DFT results

DFT-r2SCAN gives MnP-type platinum monogermanide (Pnma) an electron phonon coupling lambda of 0.37, a three lowest branches share of lambda of 28 %, a superconducting temperature of 0.00 K, a superconducting temperature anisotropic of 0.13 K, a Sommerfeld coefficient with phonon enhancement of 1.5 mJ/(K² mol of formula units) and a states of both spins at Fermi level of 0.23 per eV per atom. In the lab, PtGe (Pnma) shows a superconducting temperature of 0.4 K (B31) and a Sommerfeld coefficient of 1.39 mJ/(mol K²) (below 6 K, from the heat capacity, on a polycrystal).
DFT-r2SCAN predicts that δ-chromium metal has an electron phonon coupling lambda of 0.28, a three lowest branches share of lambda of 12 %, a superconducting temperature of 0.00 K, a superconducting temperature anisotropic of 0.00 K, a Sommerfeld coefficient with phonon enhancement of 1.3 mJ/(K² mol of formula units) and a states of both spins at Fermi level of 0.43 per eV per atom. Measurements on Cr (Im-3m) find an electron–phonon coupling constant of 0.13 (femtosecond pump-probe reflectivity), a superconducting temperature of 1.5 K (film, ion-beam sputtered with Xe, gas incorporated) and a Sommerfeld coefficient of 1.47 mJ/(mol K²) (low-temperature calorimetry).
PBEsol with spin–orbit coupling gives B20 PtAl (P2₁3) an electron phonon coupling lambda of 0.17, a three lowest branches share of lambda of 23 %, a superconducting temperature of 0.00 K, a superconducting temperature anisotropic of 0.00 K, a Sommerfeld coefficient with phonon enhancement of 0.94 mJ/(K² mol of formula units) and a states of both spins at Fermi level of 0.17 per eV per atom. Measurements on it find a Sommerfeld coefficient of 0.86 mJ/(mol K²) (roughly, at low temperatures, from the heat capacity, on a single crystal).
DFT-r2SCAN predicts that NaAg₂ (Fd3̄m) has an electron phonon coupling lambda of 0.21, a three lowest branches share of lambda of 37 %, a superconducting temperature of 0.00 K, a superconducting temperature anisotropic of 0.00 K, a Sommerfeld coefficient with phonon enhancement of 2.3 mJ/(K² mol of formula units) and a states of both spins at Fermi level of 0.27 per eV per atom. Measurements on it find a Sommerfeld coefficient of 2.7 mJ/(mol K²) (corrected for about 5 wt% of silver impurity, from the low-temperature heat capacity, on a polycrystal).
DFT-r2SCAN gives V₃Rh (Pm3̄n) an electron phonon coupling lambda of 0.28, a three lowest branches share of lambda of 10 %, a superconducting temperature of 0.00 K, a superconducting temperature anisotropic of 0.00 K, a Sommerfeld coefficient with phonon enhancement of 5.8 mJ/(K² mol of formula units) and a states of both spins at Fermi level of 0.48 per eV per atom. Experiment gives V3Rh (Pm-3n) a superconducting temperature of 0.38 K (A15) and a Sommerfeld coefficient of 10.04 mJ/(mol K²).
PBEsol with spin–orbit coupling gives CeRh₃ (Pm3̄m) an electron phonon coupling lambda of 0.29, a three lowest branches share of lambda of 33 %, a superconducting temperature of 0.00 K, a superconducting temperature anisotropic of 0.00 K, a Sommerfeld coefficient with phonon enhancement of 9.5 mJ/(K² mol of formula units) and a states of both spins at Fermi level of 0.78 per eV per atom. When it is measured, the Sommerfeld coefficient is 14 mJ/(mol K²) (AuCu3 type).
DFT-r2SCAN predicts that cubic Laves phase LuAl₂ (Fd3̄m) has an electron phonon coupling lambda of 0.35, a three lowest branches share of lambda of 22 %, a superconducting temperature of 0.00 K, a superconducting temperature anisotropic of 0.11 K, a Sommerfeld coefficient with phonon enhancement of 5.3 mJ/(K² mol of formula units) and a states of both spins at Fermi level of 0.55 per eV per atom. In the lab, it shows a superconducting temperature of 1.02 K (C15 (Cu2Mg type)) and a Sommerfeld coefficient of 5.61 mJ/(mol K²) (with a small amount of a second phase, below 20 K, from the heat capacity, on a polycrystal).
DFT-r2SCAN predicts that V2C (P-3m1) has an electron phonon coupling lambda of 0.18, a three lowest branches share of lambda of 56 %, a superconducting temperature of 0.00 K, a superconducting temperature anisotropic of 0.00 K, a Sommerfeld coefficient with phonon enhancement of 2.7 mJ/(K² mol of formula units) and a states of both spins at Fermi level of 0.32 per eV per atom. In experiments on VC0.5 (alloy, orthorhombic, Pbcn), the Sommerfeld coefficient is 2.27 mJ/(mol K²).
DFT-r2SCAN predicts that W (tungsten) (Im3̄m) has an electron phonon coupling lambda of 0.26, a superconducting temperature of 0.00 K, a superconducting temperature anisotropic of 0.00 K, a Sommerfeld coefficient with phonon enhancement of 1.1 mJ/(K² mol of formula units), a states of both spins at Fermi level of 0.37 per eV per atom and a plasma energy of 7.5 eV. Measurements on W (Im-3m) find an electron–phonon coupling constant of 0.25 (bcc), a superconducting temperature of 0.015 K (approximate value), a Sommerfeld coefficient of 0.9 mJ/(mol K²) (bcc) and a plasma energy of 6.2 eV (295 K, Drude fit).
DFT-r2SCAN predicts that delafossite palladium cobaltate has an electron phonon coupling lambda of 0.06, a three lowest branches share of lambda of 89 %, a superconducting temperature of 0.00 K, a superconducting temperature anisotropic of 0.00 K, a Sommerfeld coefficient with phonon enhancement of 1.2 mJ/(K² mol of formula units) and a states of both spins at Fermi level of 0.12 per eV per atom. In experiments on it, the Sommerfeld coefficient is 1.28 mJ/(mol K²).
DFT-r2SCAN gives MoAlB MAB phase an electron phonon coupling lambda of 0.22, a three lowest branches share of lambda of 30 %, a superconducting temperature of 0.00 K, a superconducting temperature anisotropic of 0.00 K, a Sommerfeld coefficient with phonon enhancement of 2.0 mJ/(K² mol of formula units) and a states of both spins at Fermi level of 0.23 per eV per atom. Experimentally, MoAlB (Cmcm) has a Sommerfeld coefficient of 1.941 mJ/(mol K²) (from the low-temperature heat capacity, on a polycrystal).
DFT-r2SCAN predicts that beta-niobium subcarbide (P3̄1m) has an electron phonon coupling lambda of 0.33, a three lowest branches share of lambda of 22 %, a superconducting temperature of 0.00 K, a superconducting temperature anisotropic of 0.00 K, a Sommerfeld coefficient with phonon enhancement of 3.3 mJ/(K² mol of formula units) and a states of both spins at Fermi level of 0.35 per eV per atom. Measurements on NbC0.5 (alloy, orthorhombic) find a Sommerfeld coefficient of 0.839 mJ/(mol K²).
PBEsol with spin–orbit coupling gives hexagonal Ni₃Sn an electron phonon coupling lambda of 0.15, a three lowest branches share of lambda of 19 %, a superconducting temperature of 0.00 K, a superconducting temperature anisotropic of 0.00 K, a Sommerfeld coefficient with phonon enhancement of 5.9 mJ/(K² mol of formula units) and a states of both spins at Fermi level of 0.54 per eV per atom. As measured, Ni3Sn (P63/mmc) has a Sommerfeld coefficient of 9 mJ/(mol K²) (from the heat capacity, on a polycrystal).